Computed values

At the hybrid DFT (HSE06) level, Ca2PdGa3Al4 in P-4m2 (remark: without LO-TO splitting) shows a highest optical phonon frequency at Γ of 338 cm-1. At the SCAN level, zinc aluminate spinel in Fd-3m (remark: without LO-TO splitting) shows a highest optical phonon frequency at Γ of 789 cm-1. As measured, ZnAl2O4 (Fd-3m) has a highest zone-centre phonon of 758 cm⁻¹ (single crystal, Raman). According to DFT (r2SCAN), SnV3 in Pm-3n (remark: without LO-TO splitting) has a highest optical phonon frequency at Γ of 254 cm-1. At the DFT-PBEsol level, Br6CsKW in F-43m (remark: without LO-TO splitting) shows a highest optical phonon frequency at Γ of 214 cm-1. According to MACE-MPA-0 (machine-learned potential), Lu3O14Ta2Y3 in C2 (remark: without LO-TO splitting) has a highest optical phonon frequency at Γ of 871 cm-1. According to HSE06+D3(BJ), Au2BrI in P-421m (remark: doubtful: it relaxed to a cell whose proportions differ from the given one's by over 8%; without LO-TO splitting) has a highest optical phonon frequency at Γ of 239 cm-1. At the r2SCAN+rVV10 level, Ag2As2BaCa in P-3m1 (remark: without LO-TO splitting) shows a highest optical phonon frequency at Γ of 204 cm-1. According to DFT (r2SCAN), IrLaO3 in Pnma (remark: without LO-TO splitting) has a highest optical phonon frequency at Γ of 627 cm-1. At the PBEsol+U level, Ir2O12Y5 in C2/m (remark: has imaginary modes; without LO-TO splitting) shows a highest optical phonon frequency at Γ of 709 cm-1. At the DFT-PBEsol level, FeMn2Ti3 in P4/mmm (under biaxial strain of -1.5% in the (001) plane) (remark: without LO-TO splitting) shows a highest optical phonon frequency at Γ of 332 cm-1. According to DFT (r2SCAN), Gd5O24Y11 in P1 (remark: without LO-TO splitting) has a highest optical phonon frequency at Γ of 585 cm-1. At the DFT (r2SCAN) level, AgF3Zn in P4/mbm (remark: has imaginary modes; without LO-TO splitting) shows a highest optical phonon frequency at Γ of 472 cm-1. At the DFT (r2SCAN) level, In2NV2 in R-3m (remark: without LO-TO splitting) shows a highest optical phonon frequency at Γ of 619 cm-1. According to DFT (r2SCAN), Ac2BiIrO8 in P-1 (remark: without LO-TO splitting) has a highest optical phonon frequency at Γ of 676 cm-1. At the DFT-PBEsol level, AsIn6P2Sb3 in P3m1 (remark: without LO-TO splitting) shows a highest optical phonon frequency at Γ of 307 cm-1. According to DFT-PBEsol, AlNbRu in Cmcm (remark: without LO-TO splitting) has a highest optical phonon frequency at Γ of 466 cm-1. At the r2SCAN+D3(BJ) level, InAlGa2TeSe3 in Cm (-0.8% biaxial strain in the (100) plane) (remark: without LO-TO splitting) shows a highest optical phonon frequency at Γ of 381 cm-1. At the HSE06+D3(BJ) level, C8H6Se2 in P21/c (remark: without LO-TO splitting) shows a highest optical phonon frequency at Γ of 3260 cm-1. According to MACE-MPA-0 (machine-learned potential), CsHI2 in I4/mcm (remark: without LO-TO splitting) has a highest optical phonon frequency at Γ of 866 cm-1. At the SG4 level, Mg3Cu2In in P4/mmm (on the lattice of Mg3Au2In) (remark: without LO-TO splitting) shows a highest optical phonon frequency at Γ of 268 cm-1. According to PET-OMat-S (machine-learned potential), Ba2ScO3F in P4/nmm (-1.6% uniaxial strain along [001]) (remark: without LO-TO splitting) has a highest optical phonon frequency at Γ of 588 cm-1. At the DFT-PBEsol level, MoPdTa2 in Fm-3m (remark: without LO-TO splitting) shows a highest optical phonon frequency at Γ of 213 cm-1. At the MACE-MPA-0+D3(BJ) (machine-learned potential) level, BaIn2O4 in I4/mmm (remark: without LO-TO splitting) shows a highest optical phonon frequency at Γ of 648 cm-1. At the DFT (r2SCAN) level, Nb4Rh4SbSn3 in P-43m ((111) biaxial strain, ε∥ = +1%, ε⊥ = 0) (remark: without LO-TO splitting) shows a highest optical phonon frequency at Γ of 213 cm-1.